| crystal | symmetry | system | lab value | theory | result |
|---|---|---|---|---|---|
| LiCu<sub>2</sub>TaTe<sub>4</sub> | P-42m | - | - | DFT-HSE06 | calculated minimum direct band gap 2.12 eV |
| ordered In<sub>0.5</sub>Ga<sub>0.5</sub>P | P3m1 | +3% uniaxial strain along [11-20] | unstrained In0.5Ga0.5P (alloy, F-43m): band gap = 1.98 eV | GW (G₀W₀@PBE) | calculated E<sub>gap</sub> 1.10 eV |
| Li2RbH3 | P-3m1, No. 164 | - | - | DFT-PBE | unit-cell edge length a 3.339 Å; cell parameter along the c axis 8.429 Å |
| rutile HfO<sub>2</sub> | P4<sub>2</sub>/mnm | (001) facet, 8.0 Å film | HfO2 (phase not stated): surface electron affinity = 2.5 eV | HSE06@PBE | surface electron affinity (EA) 1.66 eV |
| Ba<sub>2</sub>TcO<sub>4</sub>(CN) | Cm | - | - | r2SCAN+rVV10 | theoretical density 5.37 g cm⁻³; formation energy ΔE<sub>cp</sub> relative to the most competing phases 225 meV per atom; cohesive energy per atom 5.79 eV atom⁻¹ |
| CuNi<sub>2</sub>O<sub>4</sub> | Fd-3m | double counting: fixed, kelvin: 600 | - | PBEsol+DMFT at 600 K with a fixed double counting | minimum of the magnetic-ion character at the VBM and at the CBM (DMFT, 0 if gapless or if the gap is set by a wide band) 0.0 % |
| CeOsB2 | Pnma | - | - | DFT-r2SCAN | G 128 GPa; modulus of elasticity in tension 321 GPa |
| InAl<sub>2</sub>As<sub>3</sub> | I-4m2 | on the lattice of InAl2Sb3 | - | DFT-PBEsol | mean nearest-neighbour (NN) spacing 2.697 Å; average nearest-neighbor distance at the 4-coordinate As site 2.722 Å |
| Cr<sub>2</sub>S<sub>3</sub> | P-31c | - | density = 3.87 g/cm³ (hexagonal); Cr2S3 (phase not stated): cohesive energy = 4.05 eV per atom (heats of formation) | r2SCAN+rVV10 | theoretical density 3.93 g cm⁻³; formation energy ΔE<sub>cp</sub> relative to the most competing phases -53 meV per atom; cohesive energy per atom 4.40 eV atom⁻¹ |
| LaFe<sub>2</sub>P<sub>2</sub> | I4/mmm | - | - | r2SCAN, from the Fermi surface | mean free-carrier plasma frequency ω<sub>pl</sub> 2.03 eV |
| AcCuMgSe<sub>3</sub> | Cmcm | - | - | DFT-HSE06 | calculated minimum direct band gap 2.30 eV; theoretical density 6.66 g cm⁻³; formation energy ΔE<sub>cp</sub> relative to the most competing phases 6 meV per atom |
| Ni<sub>2</sub>PdF<sub>6</sub> | P-31m | - | - | r2SCAN+rVV10 | formation energy per atom -1.98 eV atom⁻¹ |
| Li<sub>15</sub>Cu<sub>8</sub>Ge<sub>6</sub> | R-3m | wavelength: 633, thickness: 10 | - | DFT-r2SCAN | difference in reflectivity between polarization directions at a wavelength of 633 nm 13 points; red-green coordinate a* minus yellow-blue coordinate b* -41 |
| hcp Li | P6<sub>3</sub>/mmc | - | volume = 21.34 Å³/atom (78 K, diffraction) | revPBE+D3(BJ) | atomic volume 17.2 A^3/atom |
| Ba<sub>4</sub>H<sub>4</sub>ICl<sub>3</sub> | P4mm | - | - | DD-r2SCANH with spin-orbit coupling | DD-r2SCANH minimum direct gap minus fundamental gap 0.00 eV |
| Lu(BF<sub>4</sub>)F<sub>2</sub> | Pca2<sub>1</sub> | - | - | DFT-HSE06 | calculated minimum direct band gap 9.88 eV |
| MoSi2-type TaNi<sub>2</sub> | - | +1% uniaxial strain along [110] | unstrained TaNi2 (Cr2Al type, I4/mmm): a = 3.16, c = 7.95 Å (X-ray powder diffraction) | DFT-PBEsol | unit-cell edge length a 3.149 Å; cell parameter along the c axis 7.772 Å; theoretical density 12.86 g cm⁻³; mean nearest-neighbour (NN) spacing 2.564 Å; shortest Ta nearest-neighbour distance 2.564 Å; maximum first-shell Ta–neighbour separation r<sub>max</sub> 2.593 Å |
| rock-salt HfB | Fm-3m | - | - | DFT-r2SCAN | atomic volume 14.0 A^3/atom |
| GaAs, doped with 10^20.7 cm⁻³ Zn, grown at 1000 °C with anion share 0.83 and 10^−2 bar of hydrogen, annealed at 500 °C | - | - | - | VASP (PBEsol with hybrid band edges) | log10 of the free hole concentration p in cm⁻³ 20.37; base-10 logarithm of the equilibrium solubility in cm⁻³ 20.49; supersaturation expressed as a chemical potential difference 0.0604 eV |
| Li2PdH3 | Immm | - | - | DFT-r2SCAN | theoretical density 3.74 g cm⁻³; electronic density of states at the Fermi level N(E<sub>F</sub>) 0.122 per eV per atom |
| ScAgSn | F-43m | no spin | ScAgSn (P-62m): volume = 20.94 Å³/atom (293 K, diffraction) | DFT-r2SCAN | atomic volume 22.7 A^3/atom |
| half-Heusler ScNiSb | F-43m | +2.25% biaxial strain in the (001) plane | - | SCAN | calculated smallest valence-to-conduction band gap at the same k-point 1.257 eV |
| ordered Na<sub>0.5</sub>Li<sub>0.5</sub>F | P3m1 | - | - | r2SCAN+rVV10 | formation energy per atom -2.99 eV atom⁻¹ |
| ZnGa<sub>2</sub> | Fm-3m | - | - | DFT-PBE | atomic volume 19.0 A^3/atom |